Simulation summary

LaAgSb2 (#129), P = 8 GPa
functional: PET-OMAD-S (machine-learned potential)
minimum optical phonon frequency ω_min at the Γ point (imaginary modes negative): 60.43 cm-1
orientation-averaged linear thermal expansion coefficient αL(300 K): 12.84 ×10⁻⁶ K⁻¹
Grüneisen parameter at 300 K: 2.089
Cp at 300 K: 99.36 J/(mol K)
S(298.15 K): 168.20 J/(mol K)
lab value: LaAgSb2 (P4/nmm) at ambient pressure: linear thermal expansion coefficient = 15 10⁻⁶/K (single crystal, 300 K, capacitive dilatometry of Bud'ko et al.)

smithsonite (zinc carbonate) (ZnCO3) (#167), P = 10 GPa
functional: PET-OMAD-S (machine-learned potential)
minimum optical phonon frequency ω_min at the Γ point (imaginary modes negative): 136.6 cm-1
orientation-averaged linear thermal expansion coefficient αL(300 K): 5.910 ×10⁻⁶ K⁻¹
Grüneisen parameter at 300 K: 1.035
Cp at 300 K: 77.20 J/(mol K)
S(298.15 K): 74.35 J/(mol K)
lab value: ZnCO3 (R-3c) at ambient pressure: heat capacity = 79.7 J/(mol K) (298.15 K, evaluated table of thermochemical data); ZnCO3 (calcite type, R-3c) at ambient pressure: linear thermal expansion coefficient = 23.51 10⁻⁶/K (along c, 298 K); ZnCO3 (smithsonite, R-3c) at ambient pressure: standard entropy = 82.4 J/(mol K) (298 K)